Computed values

Within r2SCAN + SOC, electron carriers in barium scandium oxide (Ba₂Sc₂O₅) [Pbam] is found to have a Seebeck coefficient at 600 K (doping 1e+18 per cm³) of -619 μV/K, a Seebeck coefficient at 600 K (doping 1e+19 per cm³) of -422 μV/K, a Seebeck coefficient at 600 K (doping 1e+20 per cm³) of -234 μV/K and a Seebeck coefficient at 600 K (doping 1e+21 per cm³) of -85 μV/K.
Within HISS, P substituting for Te (site 4 of 4) in a sheet of ZrTiSe2Te2 (1 in 12) is found to have a density of states within about 0.4 eV of the Fermi level of 0.084 states/eV per atom.
Electron carriers in Zn₂NBr [Pna2₁] was studied in r2SCAN + SOC, where its Seebeck coefficient at 600 K (doping 1e+18 per cm³) equals -400 μV/K, its Seebeck coefficient at 600 K (doping 1e+19 per cm³) equals -210 μV/K and its Seebeck coefficient at 600 K (doping 1e+20 per cm³) equals -69 μV/K.
TiNiPtGa [I-4m2] was studied in DFT (r2SCAN), where its shear modulus equals 71.8 GPa, its Young's modulus equals 191 GPa, its Poisson ratio equals 0.33, its density equals 11.1 g/cm³, its hydrostatic bulk modulus equals 192 GPa and its universal anisotropy index equals 0.48.
Within DFT (r2SCAN), La3NiAl4 [Pmmn] is found to have a colour CIELAB (L*) of 80, a colour CIELAB (a*) of -1, a colour CIELAB (b*) of 3 and a colour CIELAB (C*) of 3.
AuCu3-type TmIn₃ was studied in DFT (r2SCAN), where its states at the Fermi level equals 0.48 per eV per atom.
AgBiP₂Se₆ [R3̄] was studied in SCAN, where its calculated least direct gap equals 1.74 eV. Experiment gives it a smallest direct gap of 1.67 eV (at 20 K, by thermoreflectance, on a thin flake).
sodium mercury fluoride (Na₃Hg₂F₈) [C2/m] was studied in DFT (r2SCAN), where its mean Bader basin volume (Na) equals 8.1 Å³, its mean Bader basin volume (Hg) equals 17.0 Å³ and its mean Bader basin volume (F) equals 15.7 Å³.
ZrSnSe₂Te₂ [P3m1] (on the lattice of ZrTiSe2Te2) was studied in r2SCAN+rVV10, where its lowest optical phonon at the zone centre (negative if imaginary) equals 25.35 cm⁻¹.
The (010) surface of indium aluminum phosphide (In₂AlP₃) [Cm] (18.3 Å film) was studied in TASK, where its calculated smallest direct gap equals 2.360 eV.
C₁₆H₁₀O₄S₁₀ [P1̄] (at 2 GPa) was studied in PET-MAD-S 1.6+D3(BJ) (machine-learned potential), where its lowest optical phonon at the zone centre (negative if imaginary) equals 36.70 cm⁻¹.
Sr2AuZn4Ga3 [P-4m2] was studied in DFT (r2SCAN), where its unscreened plasma energy of free electrons equals 5.22 eV, its least unscreened plasma energy over polarisations equals 4.28 eV, its lowest plasmon equals 11.78 eV, its plasmonic quality −ε1/ε2 at 633 nm equals 0.34, its sunlight absorbed by an opaque piece equals 33 % and its daylight through a 10 nm film equals 24 %.
the In₀.₅Al₀.₅Sb/In₀.₅₆₂₅Al₀.₃₇₅Ga₀.₀₆₂₅Sb interface, (001) orientation, at the in-plane lattice constant of In₀.₅Al₀.₅Sb was studied in HSE06 + SOC, where its electron barrier from the first layer into the second equals -0.166 eV, its hole barrier from the first layer into the second equals -0.076 eV, its calculated first layer's gap equals 1.007 eV and its calculated second layer's gap equals 0.766 eV.
palladium chromium oxide (Pd₃CrO₆) [Cmmm] was studied in hybrid DFT (HSE06), where its calculated band gap equals 0.5 eV.
PuB₂C [R3̄m] was studied in DFT-PBEsol, where its volume equals 11 Å³ per atom.
Within DFT (r2SCAN), intermetallic CrMnRhGa [F4̄3m] is found to have a nearest neighbours (Cr–Ga) of 2.62 Å and a nearest neighbours (Mn–Rh) of 2.62 Å.
CoFe₃(PO₄)₄ [Pm] was studied in r2SCAN+U, where its bulk modulus equals 61 GPa.
Within DFT (r2SCAN), strontium niobium oxide (Sr₂NbO₄) [I4/mmm] is found to have a reflectance (450 nm) of 8 %, a reflectance (550 nm) of 7 %, a reflectance (633 nm) of 5 % and a reflectance (650 nm) of 5 %.
Within r2SCAN+rVV10 with HSE06 band edges, an O dopant on a Sb site in CdSnSbP [Cc] is found to have a zero phonon line (electron capture at charge 0) of 0.34 eV, a relaxation energy (electron capture at charge 0) of 0.21 eV, a mean phonon energy (electron capture at charge 0) of 21 meV, a lower bound on the Huang Rhys factor (electron capture at charge 0) of 9.9 and a classical barrier to nonradiative capture (electron capture at charge 0) of 0.02 eV.
Within DFT (r2SCAN), K₂CaSi₂O₅(CO₃) [P6₃22] is found to have a quadrupole coupling size (Ca) of 2.32 MHz, a highest NQR line (Ca) of 0.498 MHz, a field gradient Vzz (Si) of -3.94 ×10²¹ V/m², a field gradient's asymmetry (Si) of 0.00, a field gradient Vzz (C) of 3.22 ×10²¹ V/m² and a field gradient's asymmetry (C) of 0.00.
Within DFT (r2SCAN), InAl3P3Sb [P3m1] (on the lattice of InAl3P3As) is found to have a lowest optical phonon at the zone centre (negative if imaginary) of 44.93 cm⁻¹.
magnesium hafnium nitride (MgHfN₂) [R3̄m] (at 300 K) was studied in DFT (r2SCAN), where its lattice thermal conductivity equals 18 W/(m K), its isotopically pure lattice thermal conductivity equals 19 W/(m K), its lattice thermal conductivity in 100 nm grains equals 11 W/(m K), its lattice thermal diffusivity equals 6.5 mm²/s, its isochoric heat capacity equals 2.81 MJ/(m³ K) and its heat capacity weighted anharmonic linewidth percent of frequency equals 1.9.
Within DFT (r2SCAN), Ga₂Se₂S [Cc] is found to have a hole mass (at 4° from c) of 0.56 m_e, a hole mass (at 4° from the normal to the bc plane) of 2.8 m_e and a hole mass (along b) of 5.1 m_e.
intermetallic AgZn₂ [P6₃/mmc] was studied in DFT-PBEsol, where its volume equals 15 Å³ per atom.
ruthenium zinc boride (Ru₂ZnB) [Cmcm] was studied in DFT (r2SCAN), where its interband ε2 (0.5 eV) equals 50, its interband ε2 (0.75 eV) equals 34, its interband ε2 (1 eV) equals 26, its interband ε2 (1.25 eV) equals 23, its interband ε2 (1.5 eV) equals 20 and its interband ε2 (2 eV) equals 21.
Within DFT (r2SCAN), Fe5Sn [C2/m] is found to have a plasma frequency of 5.16 eV, a rms Fermi velocity of 5.27 ×10⁵ m/s, a resistivity times mean free path of 11.5 ×10⁻¹⁶ Ω m², a lowest plasma frequency of 4.71 eV, a highest plasma frequency of 5.48 eV and a resistivity times mean free path along best axis of 10.8 ×10⁻¹⁶ Ω m².
Ag₂SeO₄ (silver selenate) [Fddd] was studied in r2SCAN + SOC (remark: The undoped crystal's own electrons and holes change the coefficient by 10 μV/K or more up to 10¹⁸ per cm³ at 600 K and up to 10¹⁹ at 900 K, and the second set's often at heavier doping and lower temperature too. Those values, of which some even have their sign reversed, hang on the gap, and on giving electrons and holes the same relaxation time. r2SCAN usually makes a gap too narrow. HSE06 gives these bands a gap of 2.16 eV), where its undoped Seebeck coefficient (600 K) equals -626 μV/K and its undoped Seebeck coefficient (900 K) equals -431 μV/K.
Within r2SCAN+rVV10, ordered Sr₀.₅Ca₀.₅I₂ [P2/m] is found to have a formation energy of -1.9 eV per atom.
Within r2SCAN+rVV10, an ordered In₀.₂₅Al₀.₇₅As(102) slab [I4̄2m] is found to have a surface ionization energy of 5.5 eV.
Within DFT (r2SCAN), TlAs2O6 [P-31m] is found to have a vibrational free energy (50 K) of 76 meV/atom, a vibrational free energy (100 K) of 74 meV/atom, a vibrational free energy (200 K) of 65 meV/atom, a vibrational free energy (298 K) of 49 meV/atom, a vibrational free energy (600 K) of -33 meV/atom and a vibrational free energy (1000 K) of -195 meV/atom.
Within r2SCAN+rVV10 with HSE06 band edges, F-43m InP(110) on Fm-3m BaTe(100) is found to have a valence offset (film less substrate) of -0.0648 eV and a conduction offset (film less substrate) of -0.727 eV.
Within DFT (r2SCAN), intermetallic Pd₃Ga [I4/mcm] is found to have an interband ε2 (0.5 eV) of 49, an interband ε2 (0.75 eV) of 39, an interband ε2 (1 eV) of 32, an interband ε2 (1.25 eV) of 35, an interband ε2 (1.5 eV) of 28 and an interband ε2 (2 eV) of 25.